α-magnesium sesquicarbide
functional: HSE06
computed E_g (direct): 3.547 eV
harmonic mean of the directional hole effective masses: 1.173 m0

BaSrAg2Te2F2 in P4mm
functional: evGW0@r²SCAN
computed E_g (direct): 2.645 eV

Na₂LaSbTe₃S in #6
functional: r²SCAN+D3(BJ)+SOC
computed E_g (direct): 1.608 eV

CdGa₄P₄S in #160, -0.75% biaxial strain parallel to (101̄0)
functional: HSE06
computed E_g (direct): 2.398 eV
E(ε) − E(0): 1.559 meV per atom
average in-plane normal stress (+ tensile, − compressive): -1.343 GPa

CsKH₂S₂ in #6, (100) plane strained biaxially by +2%, remaining dimensions unchanged
functional: GW (G0W0 from HSE06)
computed E_g (direct): 5.704 eV

Cs₂KCl₃ in #164
functional: HSE06
computed E_g (direct): 6.160 eV

InGaAl₂N₄ in #111, +2% biaxial strain parallel to (001)
functional: HSE06
computed E_g (direct): 3.067 eV

SrAuBi in #186, (112̄0) face, t_film = 4.8 Å
functional: LDA
computed E_g (direct): 0.811 eV

gallium(II) sulfide in #166
functional: HSE06+D3
computed E_g (direct): 2.679 eV
harmonic mean of the directional hole effective masses: 0.523 m0
experiment: GaS (3-layer polytype, R-3m): band gap 2.55 eV (film, room-temperature photoluminescence)

silver tungsten sulfide in #121, +3% axial strain in the [100] direction
functional: DD-RSH-CAM
computed E_g (direct): 2.957 eV

La₂C₂N₄ClF in #6
functional: HISS+SOC
computed E_g (direct): 5.396 eV

Ba₂LaNbO₆ in #12, -3% axial strain in the [010] direction
functional: B1WC
computed E_g (direct): 4.632 eV

LiSb₃O₄Br₂ in #38
functional: HSE06
computed E_g (direct): 3.470 eV
harmonic mean of the directional hole effective masses: 0.847 m0

PdPbF₆ in #148, -1% biaxial strain parallel to (0001)
functional: GW (G0W0 from HSE06)
computed E_g (direct): 5.643 eV

α-SnSe in Pnma, -0.8% uniaxial strain along [100]
functional: GW (G0W0 from r²SCAN)
computed E_g (direct): 1.359 eV
experiment: unstrained SnSe (orthorhombic (GeS-type, Pnma)): smallest direct gap 1.07 eV (single crystal, 20 K, photoreflectance)

K₂AcBiS₄ in #10
functional: HSE06
computed E_g (direct): 2.879 eV

InGa₂AlP₂As₂ in #8
functional: TM
computed E_g (direct): 1.215 eV

Sc₂S₂Te in #71
functional: QSGW
computed E_g (direct): 2.797 eV

tI16-B₂CO, at 5 GPa
functional: mTASK
computed E_g (direct): 4.990 eV

BeHgGeSe₄ in #82
functional: HSE06
computed E_g (direct): 1.734 eV

Sr₃Nb₂O₈ in #166
functional: HSE06@PBE
computed E_g (direct): 5.875 eV

AgHfPO₅ in #15
functional: HISS
computed E_g (direct): 5.538 eV
G_H: 46.21 GPa
Hill Young's modulus E_H: 121.5 GPa
ν (Hill average): 0.314
longitudinal sound speed in the polycrystalline material: 5.213 km s⁻¹
polycrystalline shear wave velocity: 2.714 km s⁻¹

Rb₂PbO₃ in #36
functional: HSE06
computed E_g (direct): 2.787 eV

Al₅As₂Sb₃ in #44
functional: LDA
computed E_g (direct): 0.847 eV

MgCd₃HgTe₅ in #160
functional: LDA
computed E_g (direct): 0.405 eV

YAgS₂ in #156
functional: r²SCAN
computed E_g (direct): 2.707 eV

scandium disilicate in #14
functional: r²SCAN
computed E_g (direct): 5.395 eV

BAl₄P₄As in #160
functional: r²SCAN
computed E_g (direct): 1.008 eV

Rb2OsO2F4 in C2/m, +2.25% shear strain between [010] and [100]
functional: HISS
computed E_g (direct): 4.196 eV

InGa2Al2Sb5 in Cm
functional: HSE06
computed E_g (direct): 1.143 eV

MgCdZnO₃ in #156, under uniaxial strain of +1.5% in the [11̄00] direction, other dimensions fixed
functional: HSE06
computed E_g (direct): 1.984 eV

La₄N₂S₃ in #15, +3% axial strain in the [010] direction
functional: HSE06
computed E_g (direct): 2.629 eV